According to r2SCAN+rVV10, alpha-Rb2Te (Pnma) has a Rb 4p orbital occupancy per atom of 6.0, a band center ε_4p − E_VBM of occupied Rb states of -11.05 eV, a Te 5s orbital occupancy per atom of 1.8, a band center ε_5s − E_VBM of occupied Te states of -8.72 eV, a Te 5p orbital occupancy per atom of 5.4 and a band center ε_5p − E_VBM of occupied Te states of -0.37 eV.
According to r2SCAN+rVV10, francisite-type BiCu₃O₈Se₂I has a computed lowest direct bandgap of 0.71 eV and a computed band gap with SOC of 0.52 eV.
According to r2SCAN meta-GGA, Hf4CuSi4 (C2/m) has a shear elastic modulus of 105 GPa, an E-modulus of 260 GPa, a ν of 0.23, a ρ of 10.1 g/cc, a B of 161 GPa and a universal anisotropy index A^U of 0.24.
Experiment gives Cs2TeBr6 (Fm-3m) a volume of 35.85 Å³/atom (diffraction). At the HSE06+D3 level, vacancy-ordered double perovskite Cs2TeBr6 (Fm-3m) shows a volume per atom of 34.9 Å3/atom.
At the r2SCAN meta-GGA level, Ga₂Zn₃Sr₃ (Cmcm, No. 63) shows a C44 of 18.4 GPa, a C55 of 30.1 GPa and a C66 of 24.6 GPa.
At the r2SCAN+rVV10 level, Zr₃CrS₈ (R3̄m, No. 166) shows a phonon free energy at 50 K of 39 meV atom⁻¹, a phonon free energy at 100 K of 36 meV atom⁻¹, a phonon free energy at 200 K of 21 meV atom⁻¹, a phonon free energy at 298 K of -4 meV atom⁻¹, a phonon free energy at 600 K of -123 meV atom⁻¹ and a phonon free energy at 1000 K of -340 meV atom⁻¹.
At the r2SCAN+rVV10 with HSE06 band edges level, an Al atom occupying a Mg lattice site (AlMg) in MgCaBaAsP (Cmc2₁, No. 36) (under the most favorable growth conditions for the defect) (remark: further charges may be stable) shows a formation energy ΔEf with the Fermi level at the center of the bandgap of -0.17 eV.
At the HSE06 hybrid DFT level, TiSe₂O₆ (R3, No. 146) shows a computed energy gap of 3.79 eV.
According to r2SCAN meta-GGA, Ca4SmO(BO3)3 (Cm) has an average Bader volume of Ca of 11.8 Å³, an average Bader volume of Sm of 15.6 Å³, an average Bader volume of B of 1.6 Å³ and an average Bader volume of O of 15.9 Å³.
At the r2SCAN+rVV10 level, Cs3La3US8 (R-3m) shows a total magnetic moment per atom of 0.13 μB/atom.
At the r2SCAN meta-GGA level, ZnIrNi₂ (Cmmm, No. 65) shows a Fermi-level density of states g(EF) in the presence of SOC of 0.82 per eV per atom and a cohesion energy calculated with SO coupling of 4.39 eV per atom.
Experimentally, InRh (Pm-3m) has a volume of 16.32 Å³/atom (diffraction). At the r2SCAN meta-GGA level, CsCl-type InRh (Pm3̄m, No. 221) shows a volume per atom of 16.4 Å3/atom.
At the r2SCAN meta-GGA level, PtMg₂ (I4/mcm, No. 140) shows a ∂Pa/∂T at constant strain at 300 K of 2.8 MPa/K, a thermal pressure slope ∂Pth/∂T along b at 300 K of 2.8 MPa/K and a temperature derivative of thermal pressure in the c direction at 300 K of 2.5 MPa/K.
According to r2SCAN+rVV10, Fm3̄m Th(111)/Fm3̄m CoSi₂(111) has a W_sep of 3.72 J/m^2, a shortest nearest-neighbor distance across the interface of 2.89 Å and a contact potential difference of -1.42 eV.
At the r2SCAN meta-GGA level, ZrLiNaSe₃ (C2/m, No. 12) shows an electron effective mass of 0.63 m₀.
According to PBEsol+D3(BJ), Cs₃H₂F (Immm, No. 71) (under an applied pressure of 1.5 GPa) has a computed energy gap of 2.57 eV.
According to r2SCAN meta-GGA, RbBS2O8 (P4/ncc) has a formation energy of -1.81 eV per atom.
According to r2SCAN+rVV10 with HSE06 band edges, a Se-on-Te antisite defect (SeTe) in CdAg₂SiTeSe₃ (Cm, No. 8) (under the most favorable growth conditions for the defect) (remark: Its formation energy is below zero at every Fermi level, so either the crystal takes up this defect in bulk, or a competing phase that would limit it isn't listed) has a formation energy ΔEf with the Fermi level at the center of the bandgap of -0.19 eV.
According to r2SCAN meta-GGA, TbHI₂ (R3m, No. 160) has a formation energy of -1.40 eV per atom.
At the r2SCAN+U level, MnNiTeO₆ (P4₂nm, No. 102) shows an average self-force constant of Ni of 246 N/m, an average self-force constant of Mn of 415 N/m, an average self-force constant of Te of 644 N/m and an average self-force constant of O of 245 N/m.
At the r2SCAN+U level, Pu₃UBa₄O₁₂ (P1̄, No. 2) shows an E_above_hull of 17 meV atom⁻¹ and a ρ of 8.32 g/cc.
According to r2SCAN+rVV10, PdTi2S6 (P-1) (at 600 K) has a median phonon group velocity (heat-carrying modes, minimum-κ direction) of 1.4 km s⁻¹ and a median τ of heat-carrying phonons along the direction of lowest κ of 19 ps.
According to r2SCAN+SOC, SmBi (Fm-3m) (remark: The undoped crystal's own electrons and holes change the coefficient by 10 μV/K or more up to 10²¹ per cm³ at 300 K, up to 10²¹ at 600 K and up to 10²¹ at 900 K, and the second set's often at heavier doping and lower temperature too. Those values, of which some even have their sign reversed, hang on the overlap, and on giving electrons and holes the same relaxation time. r2SCAN can close a real gap. In the DFT code and without spin-orbit coupling, HSE06 gives these bands no gap) has an intrinsic electrical conductivity divided by the relaxation time at 300 K of 120 ×10¹⁸ per Ω m s, an intrinsic electrical conductivity divided by the relaxation time at 600 K of 120 ×10¹⁸ per Ω m s and an intrinsic electrical conductivity divided by the relaxation time at 900 K of 120 ×10¹⁸ per Ω m s.
At the r2SCAN+rVV10 level, PtKPS₄ (I4/mcm, No. 140) shows a cohesion energy calculated with SO coupling of 3.88 eV per atom.
According to r2SCAN meta-GGA, sodium hexafluoroplatinate (P321, No. 150) has an average Bader volume of Na of 8.3 Å³, an average Bader volume of Pt of 12.3 Å³ and an average Bader volume of F of 16.2 Å³.
At the HSE06 hybrid DFT level, EuIrCuZn (R3m) shows a lowest Γ-point phonon frequency excluding acoustic modes (imaginary reported as negative) of 58.60 1/cm.
At the DFT (PBEsol) level, Cd₂BaCs₂Se₄ (C2/m, No. 12) shows a volume per atom of 34.1 Å3/atom.
At the r2SCAN with HSE06 band edges level, a Zn-on-Sr antisite defect (ZnSr) in ZnSr₂O₃ (Pnma, No. 62) (multiplicity 4, Wyckoff letter c, fractional position 0.22, 0.25, 0.95) shows an unpaired-electron count n_unp at a net charge of +1 of 1, an unpaired-electron count n_unp at a net charge of 0 of 0.00, an unpaired-electron count n_unp at a net charge of -1 of 1 and an unpaired-electron count n_unp at a net charge of -2 of 0.00.
According to r2SCAN+rVV10, Sc₂La₂Sb₂P (I4/mmm, No. 139) has an electric field gradient Vzz at La of -11.7 ×10²¹ V/m², an EFG asymmetry parameter η at the La site of 0.00, a magnitude of the La quadrupole coupling constant of 58.3 MHz, a highest zero-field quadrupole resonance frequency of the La nuclei of 12.5 MHz, an electric field gradient Vzz at Sc of -9.34 ×10²¹ V/m² and an EFG asymmetry parameter η at the Sc site of 0.06.
At the r2SCAN meta-GGA level, MgZn2-type Be₂Cr (300 K) shows a median phonon MFP for thermal transport of 140 nm, a median speed of heat-carrying phonons of 5.7 km s⁻¹ and a median heat-carrier lifetime of 25 ps.
At the r2SCAN meta-GGA level, PtLaGe₂ (110) (Cmcm, No. 63) shows a surface formation energy of 1.10 J/m^2.
According to r2SCAN+rVV10, P6₃/mmc NbSe₂(0001)/P6₃mc CdS(101̄0) has a shortest nearest-neighbor distance across the interface of 2.87 Å and a dipole potential step across the interface of -0.0298 eV.